At the r2SCAN with HSE06 band edges level, the Cl_O defect in Ag₆SiO₈Se in I4₁/amd, no. 141 (site 16h at 0 0.06 0.82) (remark: further charges may be stable) shows a transition level above valence band (+1/0) of 0.65 eV and a transition level below conduction band (+1/0) of 0.16 eV.
At the r2SCAN level, RbTl2AlF6 in R-3m shows a volume of 18.3 Å³/atom.
Experiment gives NaF (Fm-3m) a highest zone-centre phonon of 250.5 cm⁻¹. At the PBEsol, harmonic level, B2 NaF shows a lowest optical phonon at Γ (negative if imaginary) by PBEsol of 169 cm⁻¹, a highest phonon at Γ without the LO shift by PBEsol of 169 cm⁻¹, a lowest phonon among the waves that double the cell (negative if imaginary) by PBEsol of 28 cm⁻¹, a most imaginary phonon (negative, or 0 if there is none) by PBEsol of 0 cm⁻¹, a top of the phonon spectrum by PBEsol of 380 cm⁻¹ and a mean phonon frequency by PBEsol of 195 cm⁻¹.
According to r2SCAN, TiNF in P4/nmm, no. 129 has an electrons per atom (filled shells, Ti 3d) of 2.0, a band centre from the valence band top (filled shells, Ti 3d) of -3.64 eV, an electrons per atom (filled shells, N 2p) of 4.1, a band centre from the valence band top (filled shells, N 2p) of -2.78 eV, an electrons per atom (filled shells, F 2p) of 5.5 and a band centre from the valence band top (filled shells, F 2p) of -4.71 eV.
At the r2SCAN level, CuLaPO in P4/nmm, no. 129 shows an electrons per atom (filled shells, P 3p) of 4.0, a band centre from the Fermi level (filled shells, P 3p) of -3.06 eV, an electrons per atom (filled shells, O 2p) of 4.7 and a band centre from the Fermi level (filled shells, O 2p) of -3.41 eV.
Experiment gives Al2CaO4 (P21/c) a density of 2.98 g/cm³. According to r2SCAN, calcium ferrite-type Al₂CaO₄ in Pnma, no. 62 has a shear modulus of 137 GPa, a Young's modulus of 337 GPa, a Poisson ratio of 0.23, a density of 3.99 g/cm³, a hydrostatic bulk modulus of 205 GPa and a universal anisotropy index of 0.07.
At the r2SCAN+U level, PuRbCl₆ in P3̄1c, no. 163 shows an electrons per atom (filled shells, Rb 4p) of 6.0, a band centre from the valence band top (filled shells, Rb 4p) of -8.49 eV, an electrons per atom (filled shells, Pu 6d) of 2.4, an electrons per atom (filled shells, Pu 5f) of 4.8, a band centre from the valence band top (filled shells, Pu 5f) of -1.57 eV and an electrons per atom (filled shells, Cl 3p) of 5.3.
At the HSE06 level, HgCsF₆ in C2/m, no. 12 shows a calculated band gap of 1.63 eV.
At the r2SCAN level, In₄Pd₂LaCa in Amm2, no. 38 shows an interband ε2 (3 eV) of 11 and an interband ε2 (5 eV) of 6.4.
At the r2SCAN level, Th2Hg in I4/mcm shows a states at Fermi level with spin-orbit coupling of 1.00 per eV per atom.
At the r2SCAN+SOC level, a (100)-oriented Zn₂Ag₂Ba surface in I4/mmm, no. 139 (4.7 Å film) (remark: doubtful) shows a density of states within about 0.2 eV of the Fermi level of 0.478 states/eV per atom.
At the r2SCAN shifted to the HSE06 gap with spin–orbit coupling level, CsIF₆ in R3̄, no. 148 shows a refractive index at 589 nm (across c) of 1.68 and a refractive index at 589 nm (along c) of 1.69.
According to r2SCAN, ThFe₁₂O₂₀ in F23, no. 196 has a magnetisation with spins free to turn of 0.00 T and a lead of the lowest order, collinear or not, over parallel spins of 456 meV per magnetic atom.
At the r2SCAN+U level, CrBaNaF₆ in P312, no. 149 shows a net magnetic moment of 0.33 μB/atom.
According to r2SCAN with spin–orbit coupling, AgInSe₂O₈ in C2/m, no. 12 (remark: The undoped crystal's own electrons and holes change the coefficient by 10 μV/K or more up to 10¹⁸ per cm³ at 900 K, and the second set's often at heavier doping and lower temperature too. Those values hang on the gap, and on giving electrons and holes the same relaxation time. r2SCAN usually makes a gap too narrow. HSE06 gives these bands a gap of 2.76 eV; The holes are so heavy that they may hop rather than move in bands, which the calculation assumes) has a undoped Seebeck coefficient (best conducting, 900 K) of -728 μV/K, a undoped Seebeck coefficient (second, 900 K) of -768 μV/K and a undoped Seebeck coefficient (third, 900 K) of -787 μV/K.
According to r2SCAN, Ti₂Se₃ in P2₁/m, no. 11 has an elastic constant (C44) of 45.7 GPa, an elastic constant (C55) of 39.4 GPa, an elastic constant (C66) of 36.0 GPa, an elastic constant (C15) of 0.7 GPa, an elastic constant (C25) of 4.2 GPa and an elastic constant (C35) of 10.5 GPa.
According to r2SCAN, Ba2In15Bi2 in R-3m has a width of hyperbolic range of 0.00 eV and a mean interband ε2 from 800 to 2500 nm of 79.
According to LDA, Al₄Co₅Ti₃ in Pmm2, no. 25 (+4.5% biaxial strain in the (010) plane) has a net magnetic moment of 0.00 μB/atom.
At the r2SCAN+U shifted to the HSE06 gap level, MnCa₅O₆ in C2/m, no. 12 shows a refractive index at long wavelengths of 1.86, an electronic permittivity of 3.46, a refractive index at 589 nm of 1.89, a birefringence at long wavelengths of 0.005, a birefringence at 589 nm of 0.005 and a Abbe number of 40.
At the r2SCAN+rVV10 and r2SCAN level, BiAlCdTe in R3m, no. 160 shows a largest longitudinal e of 0.10 C/m², a largest longitudinal d of 1.7 pC/N, a largest shear d of 3.0 pC/N, a size of hydrostatic d of 0.9 pC/N, a largest longitudinal g of 13.8 mV m/N and a largest thickness coupling k2 of 0.1 %.
According to HSE06, Mg2SeTe in Pmc21 (Pm order with 67% unlike pairs) (remark: doubtful: a label or description may not fit the structure that was computed) has an energy relative to the P3m1 order of -12.66 meV/atom.
At the r2SCAN level, IrPdSr₂O₆ in C2/m, no. 12 shows a mean phonon frequency (Sr) of 135 cm-1, a mean phonon frequency (Pd) of 196 cm-1, a mean phonon frequency (Ir) of 193 cm-1 and a mean phonon frequency (O) of 424 cm-1.
At the WC level, H₈As₂ClF in F4̄3m, no. 216 (remark: doubtful) shows a hole mass (harmonic mean over directions) of 0.979 m_e.
At the r2SCAN level, IrRhHfMg in F4̄3m, no. 216 shows a states at the Fermi level per eV per atom of its element (Hf 5d) of 0.16, a states at the Fermi level per eV per atom of its element (Rh 4d) of 0.16 and a states at the Fermi level per eV per atom of its element (Ir 5d) of 0.072.